Computed values

[rev-vdW-DF2] GdB6 (Pm-3m): spin moment of Gd = 6.77 μB [observed: ordered moment 6.9 μB (for Gd, by neutron diffraction)]
[r2SCAN0] orthorhombic Gd4GaSbS9 (Aea2): spin moment of Gd = 7.01 μB